First-principles data

[r²SCAN + SOC] Cu2C3N3H3I2 (space group Cmc21), holes (remark: The undoped crystal's own electrons and holes change the coefficient by 10 μV/K or more up to 10¹⁹ per cm³ at 900 K, and the second set's often at heavier doping and lower temperature too. Those values hang on the gap, and on giving electrons and holes the same relaxation time. r2SCAN usually makes a gap too narrow. HSE06 gives these bands a gap of 2.00 eV): Seebeck coefficient at 900 K (doping 1e+18 per cm³) = 459 μV/K, Seebeck coefficient at 900 K (doping 1e+19 per cm³) = 554 μV/K, Seebeck coefficient at 900 K (doping 1e+20 per cm³) = 369 μV/K, Seebeck coefficient at 900 K (doping 1e+21 per cm³) = 176 μV/K
[r2SCAN] RbPbRhF6 (space group Imma): mean Bader charge (Rb) = 0.93 e, mean Bader charge (Pb) = 1.62 e, mean Bader charge (Rh) = 1.67 e, mean Bader charge (F) = -0.70 e
[MACE-MPA-0 (machine-learned potential)] AlNb2C2 (space group Immm), constrained to the ZrNb2C2 lattice (remark: without LO-TO splitting): highest zone-center phonon frequency = 446 cm-1
[MACE-MPA-0 (a learned potential that was trained on PBE), at its own relaxed structure and not DFT's] Re2O7 (space group P212121): formation energy = -1.41 eV/atom; vs experiment: formation enthalpy = -296.7 kcal/mol (298 K, recommended mean of two measurements)
[r²SCAN+U] MgMnF6 (space group P-31c): calculated least direct gap = 3.76 eV
[r²SCAN+rVV10 with HSE06 band edges] InP, Ce-on-In substitution: unpaired electrons (charge +1) = 0.00, unpaired electrons (charge 0) = 1
[r²SCAN+rVV10, Reuss's bound at 300 K] galena (PbS) (space group Fm-3m): bulk modulus = 56 GPa; vs experiment: bulk modulus = 51 GPa (alpha, rock salt (B1), angle-dispersive powder XRD in DAC)
[r2SCAN] Ba3SrMg2 (space group P4mm): log moment slope with log volume = 0.53, hydrostatic bulk modulus = 13.1 GPa
[r²SCAN+rVV10] Sr2AuP2 (space group C2/m): plasma frequency = 0.81 eV, rms Fermi velocity = 3.91 ×10⁵ m/s, resistivity times mean free path = 339 ×10⁻¹⁶ Ω m², lowest plasma frequency = 0.42 eV, highest plasma frequency = 1.09 eV, resistivity times mean free path along best axis = 220 ×10⁻¹⁶ Ω m²
[r²SCAN+U] BaMn(SO4)2 (space group P321) (remark: without LO-TO splitting): highest zone-center phonon frequency = 1176 cm-1
[r2SCAN] ScIn2AlO6 (space group R3), at 600 K: frequency below which heat is carried (50%) = 71 cm-1, frequency below which heat is carried (90%) = 141 cm-1
[r2SCAN] TiSi(010)/Si(110) interface with Al substituted for Si, 1.59 × 10¹⁴ atoms per square centimeter (remark: an idealized interface; this method failed its lab check): electron barrier = 0.43 eV, hole barrier = 0.35 eV
[r2SCAN] Ag3Au (space group I4/mmm): wavelength (dip in reflectance) = 400 nm, reflectance (dip in reflectance) = 26 %
[r2SCAN] (YxSc1−x)2O3 (x = 0.25) (space group Ia-3), random-alloy phase: mean nearest neighbour distances (Y–O) = 2.24 Å, mean nearest neighbour distances (Sc–O) = 2.14 Å
[r²SCAN+rVV10] C9H18S2Te (space group P21): volume = 9.5 Å³/atom
[r2SCAN] CaMg8Ni4 (space group I4/mmm): mean Bader basin volume (Ca) = 14.9 Å³, mean Bader basin volume (Mg) = 8.5 Å³, mean Bader basin volume (Ni) = 36.5 Å³